Simulation summary

crystal; space group; case; theory; average volume per atom [A^3/atom]; experiment
Al5 Co2 Ta1; I4/mmm; at 6 gigapascals; r2SCAN+rVV10; 13; -
ordered GeTe0.5Se0.5; P4/mmm; -; rev-vdW-DF2; 25; -
Al1 N4 Y3; Pmn2_1; -; r²SCAN; 14; -
In5 Ni1; I4/mcm; (001) plane strained biaxially by +0.75%; PET-OMat-S (machine-learned potential); 23; -
Ag3 K1 S3 Se1 Zr1; R3m; -; r²SCAN; 27; -
Ag1 Cu1 O2 Pd1; P1; -; r²SCAN; 13; -
Bi2 P2 Sc1 Ti3; P3m1; -; PET-MAD-S 1.6 (machine-learned potential); 20; -
Ge2 Pt3 Si2 Zr1; Pm; -; MACE-MPA-0 (machine-learned potential); 17; -
C10H18Br2N4S2Sn; P-1; at 1.5 gigapascals; r2SCAN+D3(BJ)-ATM; 10; C10H18Br2N4S2Sn (P-1) at ambient pressure: volume = 11.75 Å³/atom (293 K, diffraction)
Ta6O; C2/m; at 9 GPa; r²SCAN; 16; -
C1 N1 S1 Sc3; P-3m1; -; r²SCAN; 14; -
N2 Ti1 V1 W2; Imm2; -; PET-OMAD-S (machine-learned potential); 11; -
B6 Ca2 O11; P2_1/c; -; r²SCAN; 10; -
Al3 Pd1 Sc3 Sn2; P-62m; -; r²SCAN; 20; -
Hf4 N6 U1; Cmcm; -; r2SCAN+rVV10; 12; -
Ga1.25Al0.75O3; C2/m; random alloy; r²SCAN; 10; -
C1 Hf1 O4; P-62m; -; r2SCAN+rVV10; 14; -
As1 Ba1; C2/m; -; r2SCAN+rVV10; 33; -
V1 Zn4 Zr1; F-43m; -; r²SCAN; 15; -
Ag1 Al3 Au4 Ca2; P-4m2; -; r²SCAN; 21; -
As3 Ca2 Cu4 Sn1; P-4m2; -; r²SCAN; 18; -
Mo2 S2 Se2 Te2 W1; P3m1; -; r2SCAN+rVV10; 22; -
Al4Si; I4/m; -; SCAN+rVV10; 16; -
ordered Ag3In0.2Ga0.8; P4/mmm; -; r²SCAN; 17; -